DFT results

1. CrIBr2 (space group No. 12): r2SCAN+rVV10 formation energy -0.93 eV/atom [measured: CrIBr2 (phase not stated): formation enthalpy = -79 kcal/mol (298 K)]
2. BaMg2Bi2 (space group P-3m1), temperature: 300, bands: hse06, carriers: electrons, doping: 19: perturbation theory (r2SCAN) electronic permittivity, as AMSET was given it 10.5
3. rutile GeO2 (space group P42/mnm), +1% biaxial strain in the (001) plane: DFT (PBEsol) volume 9.5 Å³/atom [measured: unstrained GeO2 (P42/mnm): volume = 9.26 Å³/atom (diffraction)]
4. TlFe3Te3 (space group No. 176): DFT (PBE) largest atomic moment 2.16 μB, magnetisation 0.43 T, size of the spin polarisation at Fermi level 77 %, lead of parallel spins over the best other order 20 meV per magnetic atom